TASK run on zinc-blende BP (F-43m), -1.6% uniaxial strain along [001] finished: calculated smallest direct gap = 3.396 eV; vs experiment: BP (F-43m): smallest direct gap 4.25 eV (film, photo- and electroreflectance)
r²SCAN run on PuMgBe2H8 (P-3) finished: DOS at the Fermi level (SOC included) = 0.13 per eV per atom
r2SCAN+rVV10 run on Sc4GeTe4 (C2/m) finished: g(E_F) = 0.090 per eV per atom
r²SCAN run on Ca2AgHgF8 (P-1) finished: volume per atom = 13.8 Å³/atom
r²SCAN run on pyrite-type RhTe2 finished: ε_2^inter(3 eV) = 19, ε_2^inter(5 eV) = 5.0
r²SCAN run on Cr5S8 (C2/m) (remark: the magnetic order is undecided) finished: net magnetization = 0.62 μB per atom
r²SCAN run on MnCoB (Pmma) finished: g(E_F) = 0.34 per eV per atom
B3LYP run on La3CuGeSe7 (P63) finished: calculated band gap = 2.56 eV; vs experiment: band gap 2.0 eV (hexagonal, approximate value)
r2SCAN+rVV10 and r2SCAN run on CuBr-IV (P4/nmm) finished: average ħω_LO = 14 meV
r²SCAN run on CuAuS (Cmcm) finished: vibrational free energy at 50 K = 31 meV/atom, vibrational free energy at 100 K = 24 meV/atom, vibrational free energy at 200 K = -1 meV/atom, vibrational free energy at 298 K = -37 meV/atom, vibrational free energy at 600 K = -187 meV/atom, vibrational free energy at 1000 K = -446 meV/atom
r2SCANh run on RbKPdBr4 (Pmmm) finished: calculated smallest direct gap = 2.320 eV
r²SCAN run on w-AlN, V_Al–Ge_Al complex (remark: v_Al can rearrange into a lower defect) finished: complex binding energy for (Ge_Al–V_Al)^{+2} formed from Ge_Al^{+1} + V_Al^{+1} (energy released on pairing) = -0.48 eV, complex binding energy for (Ge_Al–V_Al)^{+1} formed from Ge_Al^{+1} + V_Al^{0} (energy released on pairing) = 0.19 eV, complex binding energy for (Ge_Al–V_Al)^{0} formed from Ge_Al^{+1} + V_Al^{-1} (energy released on pairing) = 0.87 eV, complex binding energy for (Ge_Al–V_Al)^{-1} formed from Ge_Al^{+1} + V_Al^{-2} (energy released on pairing) = 1.30 eV, complex binding energy for (Ge_Al–V_Al)^{-2} formed from Ge_Al^{+1} + V_Al^{-3} (energy released on pairing) = 1.73 eV
HSE run on Sc2HfTe4 (C2/m) finished: calculated band-gap energy (incl. SOC) = 0.00 eV
r²SCAN run on YSc4S6 (Cmcm) finished: L* = 43, a* (CIELAB colour) = 30, CIELAB b* (+ yellow, − blue) = -1, chroma (C*_ab) = 30
optB86b-vdW run on AuAsTe4 (C2/m) finished: DOS near E_F (about ±0.2 eV) = 0.484 states/eV per atom
PBEsol0 run on BaCdO2 (P3121) finished: volume per atom = 18.9 Å³/atom; vs experiment: BaCdO2 (Pnma): volume 16.86 Å³/atom (diffraction)
r2SCAN+rVV10 run on orthorhombic Sn2S3(001)/orthorhombic BaSiO3(001) finished: interfacial work of separation = 0.408 J m⁻², minimum interfacial distance = 2.13 angstrom, dipole potential step across the interface = 1.50 eV
r²SCAN run on Mg2Pb2SSe3 (P3m1) finished: volume per atom = 31.1 Å³/atom
GGA-PBEsol run on NbVAu2Al2 (C2/m) finished: net magnetization = 0.28 μB per atom
r²SCAN run on Tb2Pd2Pb (P4/mbm) (remark: metallic, and in good metals electrons carry most of the heat) finished: bulk-to-shear modulus ratio = 2.81, compressional wave velocity = 3.51 km s⁻¹, v_t = 1.72 km s⁻¹, v_m = 1.93 km s⁻¹, Debye characteristic temperature = 204 K, κ_ph,min = 0.49 W m-1 K-1
r²SCAN run on Sc4Ir3Zn (I4/mmm) finished: width of the photon-energy range with hyperbolic dispersion = 0.00 eV, average interband dielectric loss factor ε″ over the 800–2500 nm band = 47
HISS run on Mg3Nb2O8 (C2/m), -3% uniaxial strain along [001] finished: min. optical phonon freq. at Γ (imag. as negative) = 127.7 cm^-1
HSE run on MnZrF6 (C2/m) finished: calculated direct band gap = 5.69 eV
r²SCAN run on Yb7Ni4InGe12 (P4/m) finished: ε″(633 nm) = 22
r²SCAN run on SnGeSeTe (R3m), at p = 0.5 GPa finished: unit-cell parameter a = 4.196 angstrom, length of lattice vector c = 21.86 angstrom, mass per unit volume = 5.949 g/cc, ⟨d_NN⟩ = 2.825 angstrom, minimum first-shell distance around Ge = 2.830 angstrom, longest Ge bond length in the first coordination shell = 3.142 angstrom
r²SCAN run on ZrGeAs (P4/nmm) finished: K_0 = 117 GPa
r²SCAN run on MgMnCrS4 (C2/c) finished: T_CW = 86 K
r2SCAN+rVV10, from the Fermi surface run on NiRh2Se4 (C2/m) finished: direction-averaged plasma frequency = 1.66 eV
r²SCAN run on Ag2AsO4 (Fddd) finished: O 2p orbital occupancy per atom = 5.0, DOS-weighted average of E − E_F over occupied O 2p states = -3.79 eV
PBEsol+D3(BJ) run on CuSnBi (F-43m) finished: min. optical phonon freq. at Γ (imag. as negative) = 99.35 cm^-1
r2SCAN+rVV10 run on C10H4F2O2Se (Pnma) finished: hole conductivity effective mass (directional harmonic mean) = 6.455 m₀
r2SCAN and r2SCAN+rVV10 run on BaSrAuBi (F-43m) finished: largest linear electro-optic coefficient = 1.28 pm/V, (n³r)_max = 105 pm/V, highest n³r normalized by the relative permittivity in the field direction = 3.50 pm/V, RI = 4.355